Calculated properties

1. YTiNi (P4/nmm): DFT (r2SCAN) a-axis resistivity at 300 K 45 μΩ cm, resistivity ρc at T = 300 K 61 μΩ cm
2. Ga3Zn3Zr2 (Pmmm, no. 47): DFT (r2SCAN) a-axis resistivity at 300 K 9.3 μΩ cm, b-axis resistivity at 300 K 9.9 μΩ cm, resistivity ρc at T = 300 K 10 μΩ cm
3. CuHfGe2 (P4/nmm, no. 129): PBEsol + SOC a-axis resistivity at 300 K 18 μΩ cm, resistivity ρc at T = 300 K 33 μΩ cm
4. TaSi2 (I4/mmm, no. 139): DFT (r2SCAN) a-axis resistivity at 300 K 8.9 μΩ cm, resistivity ρc at T = 300 K 12 μΩ cm [experiment: TaSi2 (CrSi2 type, P6222): resistivity = 40.1 μΩ cm (single crystal, in the basal plane, 298 K); TaSi2 (P6222): resistivity = 20.2 μΩ cm (single crystal, along c, 293 K)]
5. LuAgSn (P-62m): PBEsol + SOC a-axis resistivity at 300 K 58 μΩ cm, resistivity ρc at T = 300 K 22 μΩ cm
6. PtB (P-3m1): PBEsol + SOC a-axis resistivity at 300 K 14 μΩ cm, resistivity ρc at T = 300 K 32 μΩ cm
7. TaSiAs (P4/nmm): PBEsol + SOC a-axis resistivity at 300 K 54 μΩ cm, resistivity ρc at T = 300 K 52 μΩ cm [experiment: TaSiAs (P4/nmm): resistivity = 310 μΩ cm (nanostructure, 620 nm, in the basal plane, 300 K, four-terminal resistance), resistivity = 154 μΩ cm (nanostructure, 255 nm, 300 K, four-terminal resistance)]
8. Fe6TiGe6 (P6/mmm, no. 191): DFT (PBEsol) a-axis resistivity at 300 K 140 μΩ cm, resistivity ρc at T = 300 K 110 μΩ cm
9. Au2Y3 (P4/mbm, no. 127): PBEsol + SOC a-axis resistivity at 300 K 350 μΩ cm, resistivity ρc at T = 300 K 140 μΩ cm
10. Ni3Cu (R-3m): DFT (PBEsol) a-axis resistivity at 300 K 2.2 μΩ cm, resistivity ρc at T = 300 K 2.5 μΩ cm
11. antiperovskite NiMn3N (Pm-3m, no. 221): DFT (PBEsol) a-axis resistivity at 300 K 140 μΩ cm, resistivity ρc at T = 300 K 360 μΩ cm